DFT results

A neutral Zn vacancy in Cu2ZnSnO4 (C2/m) (32-atom cell, from the pure elements) was studied in r2SCAN (remark: doubtful), where its formation enthalpy equals 3.7 eV.
Selenium-site fluorine (F_{Se}) in AgAlTeSe (I2_12_12_1, No. 24) (at the chemical potential limit most favorable to the defect) was studied in r2SCAN+rVV10 with HSE06 band edges, where its formation energy at the VBM for charge state +1 equals 0.77 eV, its formation energy at the VBM for charge state 0 equals 2.51 eV and its formation energy at the VBM for charge state -1 equals 3.37 eV.
Sc4Mg3In (R-3m, No. 166) was studied in r2SCAN, where its modulus of rigidity (G) equals 35.7 GPa, its modulus of elasticity in tension equals 88.7 GPa, its transverse contraction ratio equals 0.24, its ρ equals 3.34 g/cm3, its bulk modulus B equals 57.7 GPa and its universal anisotropy index A^U equals 3.4.
Within r2SCAN+rVV10, B6As (R-3m) is found to have a Fröhlich coupling constant for electrons of 0.060, a large electron polaron binding energy of 3.0 meV, an electron large-polaron effective mass of 0.337 mₑ, a Fröhlich coupling constant for holes of 0.080, a binding energy of the large hole polaron of 3.8 meV and a large-polaron mass m_pol (holes) of 0.603 mₑ.
Within PBEsol, Mg4Pt2Ag (R-3m) is found to have a density of states within about 0.2 eV of the Fermi energy of 0.354 states/eV per atom.
Within HSE06, Cs2Cu2Cd2Se3S (Cm, No. 8) (+2.25% strain applied along the [100] axis) is found to have an electron effective mass m* of 0.29 mₑ.
Ba3SiO (Imma) was studied in r2SCAN with spin–orbit coupling (remark: The undoped crystal's own electrons and holes change the coefficient by 10 μV/K or more up to 10¹⁸ per cm³ at 300 K, up to 10¹⁹ at 600 K and up to 10²⁰ at 900 K, and the second set's often at heavier doping and lower temperature too. Those values hang on the gap, and on giving electrons and holes the same relaxation time. r2SCAN usually makes a gap too narrow. HSE06 gives these bands a gap of 0.34 eV), where its intrinsic conductivity normalised by the relaxation time τ at 300 K equals 0.021 ×10¹⁸ per Ω m s, its intrinsic conductivity normalised by the relaxation time τ at 600 K equals 0.45 ×10¹⁸ per Ω m s and its intrinsic conductivity normalised by the relaxation time τ at 900 K equals 1.8 ×10¹⁸ per Ω m s.
tetragonal Mn2NiGa was studied in r2SCAN, where its ħω_p equals 3.10 eV, its square root of the mean-square Fermi velocity equals 2.63 ×10⁵ m/s, its figure of merit ρ0λ equals 15.6 ×10⁻¹⁶ Ω m², its smallest principal plasma frequency equals 3.05 eV, its Drude plasma energy (maximum over directions) equals 3.19 eV and its ρλ product along the best axis equals 15.0 ×10⁻¹⁶ Ω m².
Within r2SCAN+rVV10, (N2H5)4(P4O12) (P-1, No. 2) is found to have a hydrogen 1s occupation number per atom of 0.4 and a H 1s-band center vs. VBM (occupied states) of -6.54 eV.
Cs2ZrCl6 (Fm-3m) was studied in an optimally tuned hybrid with spin-orbit coupling, where its calculated bandgap energy equals 6.8 eV. When Cs2ZrCl6 (Fm-3m) is measured, the optical gap is 4.77 eV (nanostructure, UV-visible absorption onset).
TlCdPuTe3 (Cmcm, No. 63) was studied in r2SCAN+rVV10, where its E_hull equals 14 meV atom⁻¹, its cohesive energy equals 3.34 eV/atom, its ρ equals 7.80 g/cm3 and its formation energy with SOC equals -0.810 eV/atom.
Within r2SCAN, FeNi2Cu (R-3m, No. 166) is found to have a Fe–Ni nearest-neighbor distance of 2.48 Å and a dNN(Cu–Cu) of 2.50 Å.
Ag5NiCl12 (C2/m, No. 12) was studied in r2SCAN+U+rVV10, where its total magnetic moment per atom equals 0.1 μB/atom.
CsLiNpS3 (Cmcm, No. 63) was studied in r2SCAN+rVV10, where its maximum sphere-projected spin moment equals 2.92 μB.
Within r2SCANh, chalcopyrite zinc silicon diarsenide is found to have a calculated lowest direct bandgap of 1.86 eV, a calculated Eg^SOC of 1.80 eV, a ρ of 4.72 g/cm3 and an E_compound − E_competing phases of -109 meV atom⁻¹. Experiment gives it a smallest direct gap of 2.12 eV (300 K, reflectance spectra), a band gap of 1.7 eV and a density of 4.7 g/cm³ (chalcopyrite).
Within LDA, Ca2CuGa3Al4 (C222, No. 21) is found to have a density of states within about 0.4 eV of the Fermi energy of 0.279 states/eV per atom.
Ca3Zn9Si2 (Immm, No. 71) was studied in r2SCAN, where its atomic volume equals 18 Å^3/atom.
Within r2SCAN, Rb3Na2RhF9 (P-3m1, No. 164) is found to have a hole effective mass mh* in the (001) plane of 5.9 mₑ.
Within r2SCAN, Mg2Ag6Ga3 (P-1) is found to have a modulus of rigidity (G) of 26 GPa and a modulus of elasticity in tension of 70 GPa.
EuBiW2O9 (Pnma, No. 62) was studied in r2SCAN, where its W–O nearest-neighbor distance equals 1.77 Å, its Bi–O nearest-neighbor distance equals 2.22 Å and its Eu–O nearest-neighbor distance equals 2.30 Å.
Within r2SCAN+rVV10, monoclinic Al2O3(100) deposited on perovskite CaSnO3(010) is found to have a W_sep of 2.09 J/m^2, a shortest interatomic distance across the interface of 1.89 Å and an interface dipole (ID) of 0.298 eV.
SrAuIn2Ge (I4mm) was studied in BEEF-vdW, where its density of states within about 0.2 eV of the Fermi energy equals 0.280 states/eV per atom.
V4MoAl (P4/mmm) was studied in r2SCAN, where its electronic DOS at the Fermi energy equals 0.50 per eV per atom.
Within r2SCAN+rVV10, Ba2Bi2Se5 (Ima2, No. 46) is found to have a Se 4p-band center vs. VBM (occupied states) of -1.89 eV.
BaBe2N2 (I4/mcm, No. 140) was studied in diffusion Monte Carlo on cohesion (with LDA's fixed nodes), where its DMC cohesive energy equals 4.82 eV/atom.
Within r2SCAN, Y3Zr4Rh6B8 (P6/mmm, No. 191) is found to have a ρ of 7.63 g/cm3, an E_compound − E_competing phases of 133 meV atom⁻¹, a cohesive energy of 6.40 eV/atom and a D(EF) of 0.41 per eV per atom.
Within PBEsol, HfTiRuFe (P4mm, No. 99) is found to have a calculated bandgap energy of 0.0 eV.
strontium pyrotantalate (Cmcm, No. 63) was studied in r2SCAN, where its bulk elastic modulus equals 141 GPa.
BaLaBi2S6 (P21/c) was studied in r2SCAN+rVV10, where its elastic constant C11 equals 82.3 GPa, its elastic constant C12 equals 27.4 GPa, its elastic constant C13 equals 43.4 GPa, its elastic constant C22 equals 92.5 GPa, its elastic constant C23 equals 41.6 GPa and its elastic constant C33 equals 86.2 GPa.
HfTi2Zn9 (R-3m, No. 166) was studied in r2SCAN with spin–orbit coupling, where its orbital moment per Ti atom (M ∥ c) equals -0.012 μB.
Within r2SCAN+rVV10, rock salt erbium monoantimonide is found to have a modulus of rigidity (G) of 44.1 GPa, a modulus of elasticity in tension of 109 GPa, a transverse contraction ratio of 0.24, a ρ of 8.43 g/cm3, a bulk modulus B of 69.1 GPa and a universal anisotropy index A^U of 1.1.
Within r2SCAN+rVV10 and HSE06, PaCl4 (I41/amd) is found to have a static εr of 11.